Task: estimate the r2SCAN+rVV10 result for amorphous Sb36Ge19Te28S17 (remark: a learned potential made the glass; its conductivities tend to be high).
Answer: Cahill-Watson-Pohl minimum thermal conductivity at room temperature 0.29 W/(m K), high-temperature limit of the Cahill-Pohl minimum thermal conductivity 0.30 W/(m K), longitudinal sound velocity 2.52 km/s and transverse sound velocity 1.39 km/s

Q: What does r2SCAN give for Y3Ir6P5 (Pmmn)?
A: The DOS at the Fermi level (SOC included) is 0.36 per eV per atom and the cohesive energy E$_{c}$ including the spin-orbit interaction is 5.88 eV/atom.

Q: What does r2SCAN+rVV10 give for Bi$_{2}$TeSe$_{2}$ (R3m)?
A: The V/N is 31.0 Å³/atom.
When Bi2TeSe2 (R-3m) is measured, the volume is 29.43 Å³/atom (diffraction).

Q: What does PBEsol give for CsRhSe$_{2}$ (P$\bar{3}$m1) (remark: without LO-TO splitting)?
A: The highest Γ-point phonon frequency is 232 cm^-1.

Q: What does r2SCAN give for PdCu$_{6}$Ga (P$\bar{6}$m2)?
A: The PDOS(E$_{F}$) of palladium 4d orbitals per eV per atom of Pd is 0.26, the PDOS(E$_{F}$) of copper 3d orbitals per eV per atom of Cu is 0.10, the PDOS(E$_{F}$) of gallium 4s orbitals per eV per atom of Ga is 0.12 and the PDOS(E$_{F}$) of gallium 4p orbitals per eV per atom of Ga is 0.37.

Task: estimate the r2SCAN+SOC result for holes in TiSn7O16 (Immm).
Answer: maximum PF/τ at room temperature 5.0 ×10¹⁰ W/(m K² s), maximum PF/τ at 600 K 12 ×10¹⁰ W/(m K² s) and maximum PF/τ at 900 K 17 ×10¹⁰ W/(m K² s)

Q: What does mBEEF give for Hf$_{6}$N$_{6}$TeS$_{2}$ (P$\bar{3}$1m)?
A: The calculated band gap is 0.91 eV.

Q: What does HSE06+SOC give for electrons in the conduction band of BiGeTe$_{3}$ (P$\bar{3}$1m)?
A: The thermopower at 600 K for a doping level of 1e+18 cm⁻³ is -130 μV/K, the thermopower at 600 K for a doping level of 1e+19 cm⁻³ is -145 μV/K and the thermopower at 600 K for a doping level of 1e+20 cm⁻³ is -96 μV/K.

Q: What does r2SCAN+rVV10 shifted to the HSE06 gap give for CsPbSbBr$_{6}$ (P312)?
A: The RI (long-wavelength limit) is 2.02, the electronic dielectric constant is 4.09, the refractive index at 589 nm is 2.13, the optical anisotropy Δn in the long-wavelength limit is 0.011, the birefringence value (Δn) at λ = 589 nm is 0.020 and the Abbe number (ν$_{d}$) is 12.

Task: estimate the HSE06 result for MgCN$_{2}$ (I$\bar{4}$2d).
Answer: unit-cell edge length a 9.038 angstrom and lattice parameter c 5.505 angstrom

Q: What does HSE06 give for NaBaCrF$_{6}$ (P312)?
A: The largest sphere-integrated Cr moment magnitude is 2.44 μB.

Q: What does r2SCAN+rVV10 give for KLaTeSe (R3m)?
A: The d$_{NN}$(La–Se) is 3.04 angstrom, the d$_{NN}$(La–Te) is 3.22 angstrom and the d$_{NN}$(K–Se) is 3.38 angstrom.

Q: What does PBEsol give for Cu$_{4}$Al$_{3}$Sn$_{3}$ (P3m1)?
A: The optical reflectivity at a wavelength of 589 nm is 72.05 %, the refractive index at 589 nm is 2.946, the absorption index k at 589 nm is 5.156, the refractive index at 193 nm is 0.656 and the absorption index k at 193 nm is 2.026.

Task: estimate the LDA result for V$_{6}$NiBi$_{2}$ (P$\bar{6}$2m).
Answer: D(E) averaged from about 0.2 eV below to about 0.2 eV above E$_{F}$ 1.110 states/eV per atom

Task: estimate the r2SCAN result for CmMnAsO (P4/nmm).
Answer: E$_{f}$ -2.04 eV/atom

Task: estimate the r2SCAN result for TiWCu (P4/nmm).
Answer: bulk modulus 194 GPa

Q: What does r2SCAN+rVV10 give for chalcopyrite CuBS$_{2}$(110) on a rhombohedral MoS$_{2}$(0001) substrate?
A: The ideal work of separation is 0.28 J/m^2, the closest atomic contact across the interface is 3.30 angstrom and the interfacial dipole shift is -0.14 eV.

Task: estimate the r2SCAN+rVV10 result for amorphous 77.3ZrO$_{2}$–22.7Al$_{2}$O$_{3}$ (mol%) (remark: a learned potential made the glass).
Answer: mass density 4.76 g/cm3

Q: What does PET-OMAD-S+D3(BJ) (machine-learned potential) give for YOI (R$\bar{3}$m)?
A: The bulk modulus is 49 GPa.

Task: estimate the r2SCAN+rVV10 result for Tl$_{2}$SbOF$_{5}$ (I4mm).
Answer: E$_{f}$ -2.12 eV/atom

Task: estimate the r2SCAN+rVV10 result for RbBiSeS (R3m).
Answer: EFG V$_{zz}$ (Rb) -5.22 ×10²¹ V/m², rubidium electric field gradient (EFG) asymmetry parameter 0.00, absolute value of eQV_zz/h at the rubidium nucleus 16.9 MHz, position of the highest-frequency peak in the rubidium NQR spectrum 8.43 MHz, EFG V$_{zz}$ (Bi) 1.53 ×10²¹ V/m² and bismuth electric field gradient (EFG) asymmetry parameter 0.00

Task: estimate the PBEsol result for NaPS$_{2}$ (C2/c).
Answer: mean bond length between the P site and its 2 nearest neighbours 2.132 angstrom

Task: estimate the r2SCAN result for UNiAs$_{2}$ (P4/nmm).
Answer: shear modulus μ 42 GPa

Task: estimate the r2SCAN+rVV10 result for Cd(SH)Br (P6$_{3}$mc).
Answer: d$_{NN}$(H–S) 1.35 angstrom, d$_{NN}$(Cd–S) 2.60 angstrom and d$_{NN}$(Cd–Br) 2.91 angstrom